LaYSc3 (space group C2/m, monoclinic) was studied in r²SCAN, where its atomic volume equals 29 Å³/atom.
Within r²SCAN, Ba3CaGe2O6 (space group P-3m1) is found to have an atomic volume of 18 Å³/atom.
Within PBEsol, ordered Sc4ZrZn0.5Hg0.5 (space group I4/mmm, tetragonal) is found to have an atomic volume of 22 Å³/atom.
Within r²SCAN, Ag8Ge (space group I4/mmm, tetragonal) is found to have an atomic volume of 17 Å³/atom.
Within r2SCAN+rVV10, PbCdSnCl6 (space group P4_2nm, tetragonal) is found to have an atomic volume of 30 Å³/atom.
AgCuHgGeSe4 (space group I-4, tetragonal) (under biaxial strain of -0.5% in the (100) plane) was studied in PBEsol, where its atomic volume equals 24 Å³/atom.
Within r²SCAN, Li2LaTbO2Se2 (space group P4mm, tetragonal) is found to have an atomic volume of 18 Å³/atom.
Ti2AlN (space group P6_3/mmc, hexagonal) (under biaxial strain of +0.5% in the (0001) plane) was studied in PBEsol, where its atomic volume equals 13 Å³/atom.
Within r²SCAN, In3Al2P4Sb (space group Imm2) (+0.8% uniaxial strain along [100]) is found to have an atomic volume of 25 Å³/atom.
ordered Zr0.5Ti0.5Te2 (space group P2/m, monoclinic) was studied in rev-vdW-DF2, where its atomic volume equals 28 Å³/atom.
Within HSEsol, In2GeS (space group I-42d, tetragonal) is found to have an atomic volume of 27 Å³/atom.
trinickel silicide (space group Pm-3m, cubic) was studied in r²SCAN, where its atomic volume equals 10 Å³/atom.
GaS2BrO8 (space group C2/m, monoclinic) was studied in r²SCAN, where its atomic volume equals 15 Å³/atom.
zinc-blende GaN (space group F-43m) (+1.2% biaxial strain in the (110) plane) was studied in PBEsol+D3(BJ), where its atomic volume equals 11 Å³/atom. When unstrained GaN (P63mc) is measured, the volume is 11.52 Å³/atom (diffraction).
Mg30NiNbO32 (space group P4/mmm, tetragonal) was studied in r2SCAN+U, where its atomic volume equals 9 Å³/atom.
AgInHfS4 (space group P4_122, tetragonal) was studied in r2SCAN+rVV10, where its atomic volume equals 22 Å³/atom.